DFT results

crystal & space group & case & functional & remark & result & expt. \\
\hline
P$\bar{3}$m1 La$_2$O$_3$(0001)/R$\bar{3}$m MgCN$_2$(01$\bar{1}$2) heterojunction & - & - & r2SCAN+rVV10 with HSE06 band edges & - & VBO (film − the substrate) -0.90 eV; CBO (film − the substrate) -0.65 eV & - \\
CuIn & P6/mmm & (10-10) surface, ending in half a plane of CuIn over In & r2SCAN & - & isotropic part of the surface stress tensor (positive for tension) 1.4 N/m & - \\
CuPtSr$_2$P$_2$(0001) surface & P$\bar{6}$m2 & terminated by a half layer of Sr, with CuP beneath & r2SCAN & - & WF 2.00 eV & - \\
glassy Ge–As–Sb–Se (28 at.% Ge, 26 at.% As, 15 at.% Sb and 31 at.% Se) & - & - & r2SCAN+rVV10 & a learned potential made the glass; this method failed its lab check; its conductivities tend to be low & κ$_{AF}$ at 300 K 0.178 W m-1 K-1; α(300 K) 0.123 mm²/s & - \\
1L ZrSe$_2$ supported on Pt(110) & - & - & r2SCAN+rVV10 with HSE06 band edges & the sheet didn't stay whole; this method failed a lab check: a barrier's change between two contacts, against spectra & E$_c$ − E$_F$ at the interface 0.583 eV; E$_F$ − E$_v$ at the interface 0.459 eV & - \\
YAsS$_3$ & Ama2 & - & r2SCAN+rVV10 & - & ⟨q$_{Bader}$⟩(Y) 2.05 e; ⟨q$_{Bader}$⟩(As) 0.90 e; ⟨q$_{Bader}$⟩(S) -0.98 e & - \\
FeMgSc$_2$ & P4/mmm & - & r2SCAN & - & electric field gradient V$_{zz}$ at Sc 1.21 ×10²¹ V/m²; scandium electric field gradient (EFG) asymmetry parameter 0.00; Sc quadrupolar coupling constant C$_Q$ (absolute value) 6.46 MHz; frequency of the uppermost Sc NQR line 1.38 MHz; electric field gradient V$_{zz}$ at Mg -0.46 ×10²¹ V/m²; magnesium electric field gradient (EFG) asymmetry parameter 0.00 & - \\
ordered V$_3$Al$_{0.5}$Ga$_{0.5}$ & P$\bar{4}$m2 & -1.5% biaxial strain in the (001) plane, other dimensions held & PBEsol & - & magnetic moment 0.08 μB/atom & - \\
LiFePO$_4$ (lithium iron(II) phosphate) & Cmcm & at 300 K & r2SCAN+U & - & κ$_{ph}$ ∥ a 6.5 W m-1 K-1; b-direction phonon thermal conductivity k$_{ph}$ 6.7 W m-1 K-1; κ$_L$ along c 6.9 W m-1 K-1 & - \\
In$_8$Ag$_2$Sb$_4$As$_3$Te$_3$ & C2 & - & r2SCAN & - & bulk elastic modulus 46 GPa & - \\
BeCs$_2$O$_2$ & P2$_1$/c & - & r2SCAN+rVV10 with independent particles and HSE06's gap, at long wavelengths & - & Δn(ω→0) in the IPA 0.048; static refractive index in the independent-particle approximation 1.76 & - \\
Co$_9$ScLa$_2$ & R$\bar{3}$m & - & r2SCAN & - & plasma frequency 2.99 eV; Fermi-surface rms average of v$_F$ 2.50 ×10⁵ m/s; λ × ρ$_0$ 17.4 ×10⁻¹⁶ Ω m²; smallest principal plasma frequency 2.95 eV; Drude plasma energy (maximum over directions) 3.01 eV; resistivity–mean free path product along the best axis 16.0 ×10⁻¹⁶ Ω m² & - \\
Co$_8$Ir$_3$Fe$_3$ & Cmmm & +3% uniaxial strain along [010] & PBEsol & - & maximum distance from Ir to its first-shell neighbors 2.661 Å; average transverse strain -0.851 % & - \\
Rh$_3$Mg & I4/mmm & - & r2SCAN & - & width of the energy range where the principal components of Re ε differ in sign 0.00 eV; mean ε2 over 800–2500 nm (interband only, no Drude term) 66 & - \\
NpLaBr$_6$ & P$\bar{6}$ & - & HSE06 & - & theoretical band gap E$_g$ 3.77 eV & - \\
BePb3S4 & I-42m & - & M06 & - & theoretical smallest direct gap 1.315 eV & - \\
Co$_3$Fe & I4/mmm & - & r2SCAN & - & position of the reflectivity dip 420 nm; reflectance at the dip minimum 53 % & - \\
Lu3Sc3Se4S4 & P-1 & - & r2SCAN & - & electronic density of states near the Fermi level (within about 0.4 eV) 0.283 states/eV per atom; mixing energy relative to Sc$_3$Se$_2$S$_2$ and Lu$_3$Se$_2$S$_2$ in the C2/m structure 4.489 meV per atom & - \\
Ga2O3 & Pbcn & S on O's site, site 8d at 0.15 0.39 0.4, in the growth that favours it most & r2SCAN with HSE06 band edges & further charges may be stable & ΔE$_f$(q = +4) with the Fermi energy at the VBM -3.92 eV; ΔE$_f$(q = 0) with the Fermi energy at the VBM 2.66 eV & - \\
V$_2$HfMnO$_6$ & P1 & - & r2SCAN+U & - & theoretical min. direct gap 1.18 eV; theoretical band gap with SOC 1.13 eV & - \\
BaSrMgSi2O7 & P21 & electrons & r2SCAN + spin-orbit coupling & - & thermoelectric power (TEP) at 600 K with doping of 1e+18 per cubic centimetre -486 uV/K; thermoelectric power (TEP) at 600 K with doping of 1e+19 per cubic centimetre -290 uV/K; thermoelectric power (TEP) at 600 K with doping of 1e+20 per cubic centimetre -118 uV/K & - \\
NaH$_3$Se$_2$O$_6$ (sodium trihydrogen selenite) & P2$_1$/c & - & r2SCAN & - & electron effective mass m* along a direction tilted 12° from the reciprocal axis a* 1.2 m_0; conduction-band effective mass at 12° from the c axis 2.0 m_0; electron m* (∥ b) 3.1 m_0 & - \\
C$_{10}$H$_{13}$Cl$_2$NO$_4$ & P$\bar{1}$ & - & HSE06 & - & theoretical min. direct gap 2.28 eV; theoretical band gap with SOC 2.24 eV & - \\
Ca$_3$(AsO$_4$)$_2$ (calcium orthoarsenate) & R$\bar{3}$m & - & HSE06 & - & high-frequency dielectric constant 3.11; refractive index n 1.76; Δn 0.020; normal-incidence reflectance below the band gap 0.076; electronic polarizability 16.1 Å³ per formula unit & - \\
AlMgH$_5$(010) surface & P2$_1$/c & - & r2SCAN & - & specific surface energy 0.46 J/m^2 & - \\
In2Te2Se & Cc & interstitial Se & r2SCAN+rVV10 with HSE06 band edges & - & (+2/+1) double donor level above the valence band 0.23 eV; (+2/+1) double donor level below the conduction band 1.45 eV & - \\
La$_{10}$Se$_{19}$ & P4$_2$/n & - & r2SCAN+rVV10 & - & hydrostatic pressure coefficient of the energy gap -36.4 meV/GPa; theoretical volume deformation potential of the band gap a$_V$ 2.53 eV; theoretical dE_g^dir/d ln V 1.99 eV; incompressibility K 69.6 GPa & - \\
SiO$_2$ (silicon(IV) oxide) & Fd$\bar{3}$m & - & r2SCAN & - & shear modulus 57.7 GPa; Young modulus 154 GPa; Poisson ratio 0.34; density 1.97 g/cm3; incompressibility K 158 GPa; A$_U$ 1.3 & density = 2.19 g/cm³ (β-cristobalite); SiO2 (amorphous, fused quartz): shear modulus = 31.2 GPa (298 K), bulk modulus = 36.5 GPa (approximate); SiO2 (amorphous, fused silica): Young's modulus = 73.1 GPa (298 K); SiO2 (amorphous, vitreous): Poisson's ratio = 0.17 (298 K) \\
SnPd$_2$Ho & Fm$\bar{3}$m & - & r2SCAN & - & position of the reflectivity dip 440 nm; reflectance at the dip minimum 23 % & - \\
MoSi2 & Pnma & - & r2SCAN & - & shear modulus 159 GPa; Young modulus 379 GPa; Poisson ratio 0.19; density 5.98 g/cm3; incompressibility K 203 GPa; A$_U$ 0.08 & MoSi2 (I4/mmm): Young's modulus = 407 GPa (ceramic, sintered), Poisson's ratio = 0.15 (single crystal, ultrasonic pulse echo at room temperature), density = 6.31 g/cm³ (given as specific gravity), bulk modulus = 210 GPa; MoSi2 (tetragonal, I4/mmm): shear modulus = 162.9 GPa (298 K, sample density 5.966 g/cm3, about 95% dense) \\
CuNbO3 & C2/m & Cl on O's site, site 4i at 0.32 0 0.98 & r2SCAN with HSE06 band edges & further charges may be stable & no-phonon line energy for hole trapping by the defect in charge state 0 1.75 eV; Franck–Condon shift for hole capture at charge 0 0.38 eV; ⟨ħω⟩ (h⁺ capture, initial q = 0) 75 meV; lower bound to the Huang-Rhys S factor for hole capture at a centre in charge state 0 5.0; ΔE$_b$ (classical, nonradiative hole capture, q = 0) 1.25 eV; emission peak energy for radiative hole capture in charge state 0 1.37 eV & - \\
In$_3$AgY$_3$ & C2/m & - & r2SCAN & - & In 5p PDOS per atom integrated over occupied states 2.6; occupied In 5p band centre relative to E$_F$ -1.94 eV & - \\